According to revPBE, scheelite-type BaMoO4 [I4_1/a] (remark: without LO-TO splitting) has a highest zone-center phonon of 867 cm⁻¹. As measured, it has a highest zone-centre phonon of 892 cm⁻¹ (spontaneous Raman).